Simulation summary

Within PBEsol, harmonic, at constant volume, α-chromium sesquioxide (Cr2O3) is found to have a PBEsol harmonic phonon heat capacity C_V at 298 K of 90.0 J/(mol K). Experiment gives it a heat capacity of 118.8 J/(mol K).

BeVO2(PO4) (P1) was studied in a learned potential, harmonic, on a structure that the potential relaxed and DFT didn't, where its edge ratio ν_high/ν_low of the lowest-lying vibrational band gap predicted by an ML potential (1 for a gapless spectrum) equals 1.02, its ZPE (MLIP) equals 98.4 meV atom⁻¹ and its vibrational entropy at 298 K from a machine-learning potential equals 139.5 J/(mol K).

GeMgTh (I4/mmm) was studied in PBEsol, harmonic, where its ω_upper/ω_lower for the first phonon band gap (PBEsol, 1 if none) equals 1.16, its ZPE (PBEsol) equals 28.3 meV atom⁻¹ and its vibrational contribution to the entropy at T = 298 K from DFT-PBEsol equals 106.8 J/(mol K).

B2 RhAl (Pm-3m) was studied in PET-OMAD-S (machine-learned potential), where its coefficient of linear expansion at room temperature averaged over the three principal axes equals 9.518 ×10⁻⁶ K⁻¹, its heat-capacity-weighted average of the mode Grüneisen parameters at room temperature equals 1.919, its C_p at room temperature equals 45.38 J/(mol K) and its entropy at 298.15 K equals 50.66 J/(mol K).

strontium nitride hydride (Sr2NH) (R-3m) was studied in DFT-PBEsol, where its lowest q = 0 optical phonon frequency ν_opt (minus sign if imaginary) equals 107.5 cm⁻¹, its coefficient of linear expansion at room temperature averaged over the three principal axes equals 14.26 ×10⁻⁶ K⁻¹, its heat-capacity-weighted average of the mode Grüneisen parameters at room temperature equals 1.042, its C_p at room temperature equals 82.56 J/(mol K) and its entropy at 298.15 K equals 100.44 J/(mol K).

zinc blende ZnS (F-43m) was studied in DFT-PBEsol, where its coefficient of linear expansion at room temperature averaged over the three principal axes equals 6.634 ×10⁻⁶ K⁻¹, its heat-capacity-weighted average of the mode Grüneisen parameters at room temperature equals 0.815, its C_p at room temperature equals 45.16 J/(mol K) and its entropy at 298.15 K equals 58.56 J/(mol K). Measurements on it find a linear thermal expansion coefficient of 6.7 10⁻⁶/K (cubic), a Grüneisen parameter of -0.14 (zincblende, low-temperature limit, from thermal expansion), a heat capacity of 11 cal/(mol K) (sphalerite, 298 K) and a standard entropy of 57.7 J/(mol K) (298 K, more stable of two crystalline forms).

CPbTb₂ (P6₃/mmc) was studied in PBEsol, quasi-harmonic to first order, at constant pressure, with the electrons' part, if any, where its molar heat capacity C_p at room temperature using the PBEsol functional equals 94.0 J/(mol K).

Within DFT-PBEsol, MoTa₃ (Fm-3m) is found to have a coefficient of linear expansion at room temperature averaged over the three principal axes of 6.256 ×10⁻⁶ K⁻¹, a heat-capacity-weighted average of the mode Grüneisen parameters at room temperature of 1.758, a C_p at room temperature of 99.60 J/(mol K) and an entropy at 298.15 K of 146.48 J/(mol K).

Within PET-OMAD, quasi-harmonic to first order, at constant pressure (on a structure that the potential relaxed and DFT didn't), BNb₂Sn (P6₃/mmc) is found to have a heat capacity at constant pressure at 300 K by a learned potential of 84.4 J/(mol K).

AlGaN₂ (P-4m2) was studied in DFT-PBEsol, where its lowest q = 0 optical phonon frequency ν_opt (minus sign if imaginary) equals 161.0 cm⁻¹, its coefficient of linear expansion at room temperature averaged over the three principal axes equals 3.486 ×10⁻⁶ K⁻¹, its heat-capacity-weighted average of the mode Grüneisen parameters at room temperature equals 0.812, its C_p at room temperature equals 66.28 J/(mol K) and its entropy at 298.15 K equals 53.40 J/(mol K).

FHLi₂ (R-3m) was studied in r2SCAN, quasi-harmonic to first order, at constant pressure, with the electrons' part, if any, where its r2SCAN-calculated heat capacity Cp at room temperature equals 72.0 J/(mol K).

orthorhombic calcium dibromide (CaBr2) was studied in DFT-PBEsol, where its lowest q = 0 optical phonon frequency ν_opt (minus sign if imaginary) equals 37.53 cm⁻¹, its coefficient of linear expansion at room temperature averaged over the three principal axes equals 21.90 ×10⁻⁶ K⁻¹, its heat-capacity-weighted average of the mode Grüneisen parameters at room temperature equals 1.139, its C_p at room temperature equals 74.10 J/(mol K) and its entropy at 298.15 K equals 135.69 J/(mol K). Experiment gives it a heat capacity of 75.04 J/(mol K) (single crystal, 298 K) and a standard entropy of 129.7 J/(mol K) (298 K).

Within PET-MAD, by thermodynamic integration, Sc2Pt5In4 (P3m1) is found to have a melting temperature T_m calculated with a foundation potential of 1269 K, a heat of fusion by a universal potential of 198 kJ/mol and a volume change on fusion calculated with a universal interatomic potential of 5.5 %.

Within DFT-PBEsol, P₂Pd₂Sr (Fmmm) is found to have a coefficient of linear expansion at room temperature averaged over the three principal axes of 15.21 ×10⁻⁶ K⁻¹, a heat-capacity-weighted average of the mode Grüneisen parameters at room temperature of 2.361, a C_p at room temperature of 121.65 J/(mol K) and an entropy at 298.15 K of 171.75 J/(mol K).

Within a learned potential, quasi-harmonic to first order, at constant pressure, on a structure that the potential relaxed and DFT didn't, BaPt4Sb12 (Im-3) is found to have a heat capacity at constant pressure at 300 K by a learned potential of 416 J/(mol K).

cubic SrF2 (Fm-3m) was studied in DFT-PBEsol, where its lowest q = 0 optical phonon frequency ν_opt (minus sign if imaginary) equals 216.5 cm⁻¹, its coefficient of linear expansion at room temperature averaged over the three principal axes equals 17.89 ×10⁻⁶ K⁻¹, its heat-capacity-weighted average of the mode Grüneisen parameters at room temperature equals 1.683, its C_p at room temperature equals 69.81 J/(mol K) and its entropy at 298.15 K equals 82.05 J/(mol K). In the lab, it shows a linear thermal expansion coefficient of 18.4 10⁻⁶/K (293 K), a Grüneisen parameter of 1.62 (fluorite, thermal expansion data), a heat capacity of 69.99 J/(mol K) (298.15 K, evaluated compilation) and a standard entropy of 82.1 J/(mol K) (298 K).

SnTeZr (P4/nmm) (element: Te) was studied in PBEsol, harmonic, where its ω_upper/ω_lower for the first phonon band gap (PBEsol, 1 if none) equals 1, its ZPE (PBEsol) equals 25.5 meV atom⁻¹, its vibrational contribution to the entropy at T = 298 K from DFT-PBEsol equals 111.6 J/(mol K), its mean vibration frequency ⟨ω⟩ of tellurium atoms with the PBEsol functional equals 118 cm⁻¹, its average force constant of the Te atoms from DFT-PBEsol equals 112 N/m and its Te RMS thermal displacement per Cartesian direction at 0 K from PBEsol equals 0.0349 Å.

Within DFT-PBEsol, zinc blende beryllium telluride (BeTe) is found to have a coefficient of linear expansion at room temperature averaged over the three principal axes of 7.260 ×10⁻⁶ K⁻¹, a heat-capacity-weighted average of the mode Grüneisen parameters at room temperature of 0.853, a C_p at room temperature of 41.28 J/(mol K) and an entropy at 298.15 K of 52.86 J/(mol K). When it is measured, the linear thermal expansion coefficient is 7.66 10⁻⁶/K (zinc blende, 300 K).

rosiaite (lead metaantimonate) (PbSb2O6) was studied in PET-OMAD-S (machine-learned potential), where its lowest q = 0 optical phonon frequency ν_opt (minus sign if imaginary) equals 73.46 cm⁻¹, its coefficient of linear expansion at room temperature averaged over the three principal axes equals 6.891 ×10⁻⁶ K⁻¹, its heat-capacity-weighted average of the mode Grüneisen parameters at room temperature equals 0.816, its C_p at room temperature equals 174.96 J/(mol K) and its entropy at 298.15 K equals 204.30 J/(mol K).

P₂S₆Ti (Fdd2) was studied in a learned potential, quasi-harmonic to first order, at constant pressure, on a structure that the potential relaxed and DFT didn't, where its heat capacity at constant pressure at 300 K by a learned potential equals 187.2 J/(mol K).

Within a learned potential, harmonic, on a structure that the potential relaxed and DFT didn't, Al₃BeCa (I4mm) is found to have an edge ratio ν_high/ν_low of the lowest-lying vibrational band gap predicted by an ML potential (1 for a gapless spectrum) of 1.11, a ZPE (MLIP) of 49.2 meV atom⁻¹ and a vibrational entropy at 298 K from a machine-learning potential of 115.5 J/(mol K).

Within PET-OMat, harmonic, on a structure that the potential relaxed and DFT didn't, Li7CuFe2O10 (C2) is found to have an edge ratio ν_high/ν_low of the lowest-lying vibrational band gap predicted by an ML potential (1 for a gapless spectrum) of 1, a ZPE (MLIP) of 63.8 meV atom⁻¹ and a vibrational entropy at 298 K from a machine-learning potential of 346 J/(mol K).

A15 V3Si (Pm-3n) was studied in DFT-PBEsol, where its lowest q = 0 optical phonon frequency ν_opt (minus sign if imaginary) equals 91.87 cm⁻¹, its coefficient of linear expansion at room temperature averaged over the three principal axes equals 7.200 ×10⁻⁶ K⁻¹, its heat-capacity-weighted average of the mode Grüneisen parameters at room temperature equals 1.484, its C_p at room temperature equals 92.96 J/(mol K) and its entropy at 298.15 K equals 97.16 J/(mol K). When V3Si (Pm-3n) is measured, the linear thermal expansion coefficient is 8 10⁻⁶/K (293 to 893 K), the heat capacity is 91.4 J/(mol K) (298.15 K) and the standard entropy is 97.9 J/(mol K) (cubic, 298 K).

Si₄Ta₃Zr₂ (P2₁/c) was studied in PET-MAD corrected by r2SCAN, by thermodynamic integration, where its T_m equals 2621 K, its heat of fusion by a potential corrected by DFT equals 501.3 kJ/mol and its relative volume change upon melting from a DFT-corrected interatomic potential equals 9.0 %.